Experiment gives NaCO2N4H3 (P21/c, Z = 4, 298 K, diffraction) a unit-cell volume of 447 Å³.
Experiments find that ScI3 (BiI3 type, R-3, hexagonal axes, Z = 6) has a unit-cell volume of 898 Å³.
Experiment gives Rb2SbCl6 (K2PtCl6 type, Fm-3m, Z = 4) a unit-cell volume of 1060 Å³.
Experiments find that Tl2Ba2CuO6 (I4/mmm, 22 atoms per cell, O6+delta) has a unit-cell volume of 347 Å³.
Experiments find that NdCo2B2 (body-centred tetragonal, I4/mmm, Z = 2, polycrystal, XRD Rietveld refinement) has a unit-cell volume of 127 Å³.
Experiments find that TiAl3 (I4/mmm, Z = 2) has a unit-cell volume of 127 Å³.
Experiment gives Ba2SnS3F2 (Pnma, Z = 4, diffraction) a unit-cell volume of 757 Å³.
Experiment gives Ca(FeP)2 (I4/mmm, 10 atoms per cell) a unit-cell volume of 148 Å³.
Experiment gives HfGa2Ni (I4mm, 80 atoms per cell, diffraction) a unit-cell volume of 1210 Å³.
Experiment gives Cr3IrN (Pm-3m, 5 atoms per cell) a unit-cell volume of 57 Å³.
Experiment gives BP (zinc blende, F-43m, Z = 4) a unit-cell volume of 94 Å³.
Experiment gives Fe2MnO4 (spinel, Fd-3m, 56 atoms per cell) a unit-cell volume of 608 Å³.
Experiments find that Pu (δ, fcc, Fm-3m, 4 atoms per cell, polycrystal, 693 K, X-ray diffraction) has a unit-cell volume of 99 Å³.
Experiment gives Nb5Si3 (β, W5Si3 type (D8m), I4/mcm, 32 atoms per cell) a unit-cell volume of 509 Å³.
Experiment gives Na2FeH4C5N6O3 (Pnnm, 84 atoms per cell, 293 K, diffraction) a unit-cell volume of 1150 Å³.
Experiments find that Th3As4 (Th3P4 type, I-43d, Z = 4) has a unit-cell volume of 692 Å³.
Experiment gives EuZn2As2 (trigonal CaAl2Si2-type, P-3m1, Z = 1, powder XRD) a unit-cell volume of 110 Å³.
Experiments find that MgGa2O4 (spinel, Fd-3m, 56 atoms per cell, polycrystal, slowly cooled) has a unit-cell volume of 568 Å³.
Experiment gives GdZnPO (R-3m, hexagonal axes, 24 atoms per cell, single crystal, 300 K, single-crystal X-ray diffraction) a unit-cell volume of 406 Å³.
Experiments find that GaMo4Se8 (R3m, hexagonal axes, Z = 3, 2 K, diffraction) has a unit-cell volume of 787 Å³.
Experiments find that HfN (Fm-3m, Z = 4, powder X-ray diffraction) has a unit-cell volume of 93 Å³.
Experiment gives RbNa2B6ClO10 (P212121, 80 atoms per cell, 296 K, diffraction) a unit-cell volume of 1020 Å³.
Experiment gives AlCo (CsCl type, Pm-3m, 2 atoms per cell) a unit-cell volume of 23 Å³.
Experiment gives PrAs (NaCl type (B1), Fm-3m, 8 atoms per cell) a unit-cell volume of 216 Å³.